DFT results

Task: estimate the r2SCAN+rVV10 result for cubic InMg₃Se₄ (P4̄3m).
Answer: V_zz at the Mg nucleus -0.56 ×10²¹ V/m², η_Q(Mg) 0.00, absolute value of eQV_zz/h at the magnesium nucleus 2.71 MHz, max. NQR freq. (Mg) 0.814 MHz, V_zz at the In nucleus 0.00 ×10²¹ V/m² and V_zz at the Se nucleus 7.60 ×10²¹ V/m²

Q: What does r2SCAN give for tetragonal Al₃Pt₄La₂Ge (P4̄m2)?
A: The shear modulus of elasticity is 21.1 GPa, the E is 60.0 GPa, the Poisson coefficient is 0.42, the crystallographic density D_x is 10.3 g cm⁻³, the bulk modulus (K) is 126 GPa and the universal anisotropy index (5G_V/G_R + K_V/K_R − 6) is 15.

Task: estimate the HSE06 result for rhombohedral Mn₃GeI₈ (R3̄m).
Answer: largest absolute integrated magnetization in any Mn atomic sphere 4.63 Bohr magnetons

Q: What does r2SCAN + spin-orbit coupling give for Ba9Ge4O (I4/m) (remark: The undoped crystal's own electrons and holes change the coefficient by 10 μV/K or more up to 10¹⁸ per cm³ at 300 K, up to 10²⁰ at 600 K and up to 10²⁰ at 900 K, and the second set's often at heavier doping and lower temperature too. Those values, of which some even have their sign reversed, hang on the gap, and on giving electrons and holes the same relaxation time. r2SCAN usually makes a gap too narrow. HSE06 gives these bands a gap of 0.39 eV)?
A: The S_undoped(300 K) is -335 μV/K, the S_undoped(600 K) is -214 μV/K and the S_undoped(900 K) is -159 μV/K.

Task: estimate the r2SCAN result for monoclinic CaLa₂B₁₀O₁₉ (lanthanum calcium borate) (C2).
Answer: low-frequency dielectric constant 8.5

Q: What does r2SCAN give for Ti3ZnCN (P-3m1)?
A: The resistivity × MFP, worst axis is 76.1 ×10⁻¹⁶ Ω m².

Task: estimate the r2SCAN result for orthorhombic ZnIrRh₁₄ (Amm2).
Answer: N(E_F) including spin-orbit coupling 1.23 per eV per atom and E_coh (SOC) 5.12 eV per atom

Q: What does r2SCAN give for triclinic Pb₄Rb₂O₇ (P1̄)?
A: The energy above the ground-state hull is 0.0 meV per atom, the energy of cohesion is 3.78 eV per atom, the crystallographic density D_x is 7.40 g cm⁻³ and the formation energy with SOC is -1.199 eV per atom.

Task: estimate the r2SCAN+U+rVV10 result for monoclinic Mn₂CoO₆ (C2/m).
Answer: electron mass parallel to the b-axis 0.84 m0, conduction-band effective mass at 2° from the normal to the (001) plane 1.3 m0 and effective mass of electrons at an angle of 2° to the crystallographic a axis 2.2 m0

Task: estimate the r2SCAN result for the (001) surface of SrCu3O4 (Cmmm) (ending in half a plane of Sr over Cu3O4, from the bulk band edges).
Answer: valence band maximum below the vacuum level 2.18 eV

In the lab, Cu2ZnSiSe4 (orthorhombic, Pmn21) shows a density of 5.22 g/cm³ (experimental density).
Task: estimate the r2SCAN result for kesterite-type copper zinc silicon selenide.
Answer: energy above the ground-state hull 0.0 meV per atom, energy of cohesion 3.50 eV per atom and crystallographic density D_x 5.27 g cm⁻³

Q: What does r2SCAN give for Mg4RhPt3 (I4/mmm)?
A: The plasma energy ħω_p is 5.71 eV, the Fermi velocity v_F (rms) is 9.77 ×10⁵ m/s, the ρ_0λ product is 16.5 ×10⁻¹⁶ Ω m², the ħω_p,min is 5.68 eV, the maximum plasma frequency is 5.77 eV and the ρ × λ (best axis) is 15.5 ×10⁻¹⁶ Ω m².

Task: estimate the r2SCAN with HSE06 band edges result for a niobium vacancy (VNb) in orthorhombic Nb₃AgO₈ (Ibam) (8j site at (0.25, 0.23, 0)).
Answer: number of unpaired electrons per defect of charge +1 0.00, number of unpaired electrons per defect of charge 0 1, number of unpaired electrons per defect of charge -2 1, number of unpaired electrons per defect of charge -3 0.00 and number of unpaired electrons per defect of charge -5 0.00

Task: estimate the r2SCAN+U result for CdVO3 (Pnma) (remark: without LO-TO splitting).
Answer: highest Γ-point phonon frequency 896 cm-1

Task: estimate the r2SCAN result for the (101) surface plane of orthorhombic SiSe (silicon monoselenide) (Pnma).
Answer: WF 4.23 eV

Task: estimate the r2SCAN result for Y2TiRh5B2 (P4/mbm).
Answer: ΔE_f -0.85 eV per atom

Task: estimate the r2SCAN result for orthorhombic PtCa₂P (Amm2).
Answer: N(E_F) including spin-orbit coupling 0.55 per eV per atom and E_coh (SOC) 4.26 eV per atom

Task: estimate the r2SCAN result for Pt 4f in L12 Pt₃Co (reference: platinum, in space group 225).
Answer: E_B referred to the Fermi level 71.54 eV, core-level ΔE_b 0.47 eV, initial-state component of the XPS chemical shift 0.18 eV and core-hole screening contribution to the binding energy shift 0.29 eV

Q: What does LDA give for LaSc2O4I (P4/mmm) (remark: doubtful: the cell isn't fully relaxed)?
A: The hole effective mass m_h* harmonically averaged over directions is 0.523 m0.

Task: estimate the r2SCAN result for diffusion of interstitial antimony in InP (indium phosphide) (3+ charge state).
Answer: 3D migration barrier 0.83 eV

Measurements on MgTe (phase not stated) find a cohesive energy of 571 kJ/mol, or 2.96 eV per atom (heats of formation). Measurements on MgTe (wurtzite, P63mc) find a density of 3.86 g/cm³ (calculated density).
Q: What does r2SCAN+rVV10 give for hexagonal MgTe (magnesium telluride) (P6₃/mmc)?
A: The crystallographic density D_x is 4.01 g cm⁻³, the E_hull (compound itself excluded from the hull) is 85 meV per atom and the energy of cohesion is 3.10 eV per atom.

Q: What does r2SCAN give for triclinic Al₂Ag₅ (P1̄)?
A: The electronic DOS at the Fermi energy is 0.25 per eV per atom.

Experimentally, Cu2PbO2 (C2/c) has a = 8.223, b = 8.289, c = 6.015 Å (diffraction, on the paper's own axes).
Q: What does vdW-DF2 give for monoclinic Cu₂PbO₂ (C2/c)?
A: The unit-cell parameter a is 8.542 angstrom, the lattice parameter b is 8.820 angstrom, the cell parameter along the c axis is 6.200 angstrom and the lattice angle β is 131.67 degrees.

Task: estimate the r2SCAN result for monoclinic Sn₂P₃O₁₀ (P2₁/m) (remark: has imaginary modes; may be too low, without LO-TO splitting).
Answer: phonon cutoff frequency 1176 cm-1

Q: What does r2SCAN+rVV10 give for monoclinic Cu₃TeS (P2₁/m)?
A: The wavelength of the dip in reflectivity is 610 nm and the reflectance at the dip is 15 %.

Q: What does HSE06 give for tetragonal Fe₂Sr₂OS₂Cl₂ (I4/mmm) (+1% strain applied along the [001] axis)?
A: The average volume per atom is 19.8 Å³ per atom.

Task: estimate the HSE06 result for rhombohedral SrSiF₆ (strontium hexafluorosilicate) (R3̄).
Answer: theoretical band gap 9.91 eV

Q: What does PBEsol give for orthorhombic MgCd₂S₂Te (Imm2)?
A: The m_e* is 0.14 m0.

Task: estimate the r2SCAN+rVV10 result for monoclinic URb₂Po₃ (C2/m).
Answer: energy above the ground-state hull 0.0 meV per atom, energy of cohesion 3.46 eV per atom, crystallographic density D_x 6.70 g cm⁻³ and formation energy with SOC -0.897 eV per atom

Q: What does HSE06 give for orthorhombic SnAu₂BaSe₄ (C222₁)?
A: The theoretical minimum direct band gap is 1.39 eV, the theoretical energy gap including spin-orbit interaction is 1.32 eV and the theoretical minimum direct band gap with spin-orbit coupling is 1.34 eV.

Q: What does HSE06 give for monoclinic MgCuF₅ (P2₁/c)?
A: The theoretical band gap is 3.72 eV.

Task: estimate the r2SCAN result for orthorhombic PtMoTi₃ (Cmcm).
Answer: ΔE_f -0.57 eV per atom